crystal  space group  case  experiment  functional  remark  result
cubic trihafnium tetranitride  -  -  band gap 1.8 eV (at an unstated temperature, by x-ray absorption and emission)  DFT-HSE06  -  calculated largest spacing between adjacent energy levels near the Fermi level 2.011 eV; calculated occupied-unoccupied gap 2.011 eV
Na3Ca2TaO6  Fddd  neutral Cu interstitial, 24-atom cell  -  DFT-HSE06  -  calculated largest spacing between adjacent energy levels near the Fermi level 4.451 eV; calculated occupied-unoccupied gap 0.000 eV
Ga₂Se₂Te  I4₁md, #109  P on the Se site (P_Se), substituted fraction x = 1/12  -  DFT-HSE06  -  calculated largest spacing between adjacent energy levels near the Fermi level 2.125 eV; calculated occupied-unoccupied gap 0.000 eV
Ruddlesden–Popper Ti₂Sr₃O₇  I4/mmm, #139  Bi on the Sr site (Bi_Sr) (12-fold site), substituted fraction x = 1/6  undoped Ti2Sr3O7 (layered perovskite, I4/mmm): band gap 3.2 eV  DFT-HSE06  doubtful: a missing or small moment may come from starting with too little spin, or none  calculated largest spacing between adjacent energy levels near the Fermi level 3.609 eV; net spin magnetic moment per cell 0.000 μB; largest on-site spin moment 0.000 μB
Mg3GaAlN4  Cc  In substituting for Al, 1 in 4  -  DFT-HSE06  -  calculated largest spacing between adjacent energy levels near the Fermi level 2.890 eV; calculated occupied-unoccupied gap 2.890 eV
monazite-type CaSO4  P21/c  -  -  DFT-HSE06  -  calculated largest spacing between adjacent energy levels near the Fermi level 8.131 eV; calculated occupied-unoccupied gap 8.131 eV
InYSe₃  R-3, #148  -  -  DFT (LDA)  -  calculated largest spacing between adjacent energy levels near the Fermi level 1.166 eV; calculated occupied-unoccupied gap 1.166 eV
ZnPbS₂  P3m1, #156  neutral Pb vacancy (V_Pb) (3-fold site), 32-atom simulation cell  -  HSE06+D3(BJ)  doubtful: the moment doesn't fit the electron count, so bands are partly filled on this k-mesh  calculated largest spacing between adjacent energy levels near the Fermi level 0.406 eV; calculated occupied-unoccupied gap 0.000 eV; net spin magnetic moment per cell 1.5 μB; largest on-site spin moment 0.334 μB
Ga₄NP₂As  P-4m2, #115  S on the As site (S_As), substituted fraction x = 1/4  -  DFT-HSE06  -  calculated largest spacing between adjacent energy levels near the Fermi level 0.834 eV; calculated occupied-unoccupied gap 0.000 eV
high-temperature hexagonal barium aluminum oxide  -  -  BaAl2O4 (P63): band gap 5.8 eV (approximate)  DFT-HSE06  -  calculated largest spacing between adjacent energy levels near the Fermi level 5.618 eV; calculated occupied-unoccupied gap 5.618 eV
Al₂CuLiSe₄  I-42m, #121  Ga on the Al site (Ga_Al), substituted fraction x = 1/8  -  DFT-HSE06  -  calculated largest spacing between adjacent energy levels near the Fermi level 2.336 eV; calculated occupied-unoccupied gap 2.336 eV
rhombohedral BaBiO3  R-3  -  -  PBE0  -  calculated largest spacing between adjacent energy levels near the Fermi level 1.731 eV; calculated occupied-unoccupied gap 1.731 eV
chalcopyrite magnesium silicon diphosphide  -  Sc on the Mg site (Sc_Mg), substituted fraction x = 1/16  undoped MgSiP2 (I-42d): band gap 2.2 eV  DD-r2SCANH  doubtful: the k-mesh, or the interpolation on it, may be too coarse  calculated largest spacing between adjacent energy levels near the Fermi level 1.723 eV; largest on-site spin moment 0.036 μB
cubic rubidium nickel trifluoride  -  -  -  SOGGA11-X  -  calculated largest spacing between adjacent energy levels near the Fermi level 9.983 eV; calculated occupied-unoccupied gap 9.983 eV; largest on-site spin moment 1.805 μB
FeVF₆  R-3, #148  Mn on the Fe site (Mn_Fe), substituted fraction x = 1/4  -  DFT-r2SCAN  -  calculated largest spacing between adjacent energy levels near the Fermi level 0.307 eV
HBiSe₂O₆  -  neutral O vacancy (V_O) (site 5 of 6) in a sheet, 30-atom simulation cell  -  DFT-HSE06  -  calculated largest spacing between adjacent energy levels near the Fermi level 3.322 eV; calculated occupied-unoccupied gap 3.322 eV